When Sr2CaTeO6 (P21/c) is calculated with r²SCANh (remark: without LO-TO splitting), the highest-frequency Γ mode without LO–TO splitting is 751 cm-1.
When CaGeTe2 (R-3m) (at 2 GPa) is calculated with r2SCAN meta-GGA (remark: without LO-TO splitting), the highest-frequency Γ mode without LO–TO splitting is 206 cm-1.
We ran CHGNet 0.3.0 (machine-learned potential) on MgMn2NbO6 (P1) (remark: without LO-TO splitting) and found that its highest-frequency Γ mode without LO–TO splitting is 645 cm-1.
We ran r2SCAN meta-GGA on Ba2 Cu3 Er1 O6 (P4/mmm) (remark: without LO-TO splitting) and found that its highest-frequency Γ mode without LO–TO splitting is 630 cm-1.
We ran PET-OMAD-S (machine-learned potential) on La2GaAl2Ge (P-6m2) (remark: without LO-TO splitting) and found that its highest-frequency Γ mode without LO–TO splitting is 332 cm-1.
We ran DFT (PBEsol) on high-pressure clinoenstatite (MgSiO3) (C2/c) (remark: without LO-TO splitting) and found that its highest-frequency Γ mode without LO–TO splitting is 1047 cm-1. In experiments on MgSiO3 (R-3), the highest zone-centre phonon is 802 cm⁻¹ (powder, 293 K, Raman spectroscopy).
When Ca4Au4BiSb3 (P-43m) is calculated with r2SCAN meta-GGA (remark: without LO-TO splitting), the highest-frequency Γ mode without LO–TO splitting is 204 cm-1.
We ran r2SCAN meta-GGA on Ba1 Ga4 O7 (C2/c) (remark: without LO-TO splitting) and found that its highest-frequency Γ mode without LO–TO splitting is 841 cm-1.
We ran MACE-MPA-0 (machine-learned potential) on Ba1 Ca1 Ge4 Ni2 Ru2 (C222) (remark: without LO-TO splitting) and found that its highest-frequency Γ mode without LO–TO splitting is 235 cm-1.
When wurtzite-stannite CCdTS is calculated with r2SCAN meta-GGA (remark: without LO-TO splitting), the highest-frequency Γ mode without LO–TO splitting is 355 cm-1.
We ran PET-OMat-S (machine-learned potential) on Fe2 I2 O4 Sr3 (I4/mmm) (remark: without LO-TO splitting) and found that its highest-frequency Γ mode without LO–TO splitting is 465 cm-1.
We ran SevenNet-l3i5 (machine-learned potential) on FeCo3Ru4Ni6 (Pm) (remark: without LO-TO splitting) and found that its highest-frequency Γ mode without LO–TO splitting is 325 cm-1.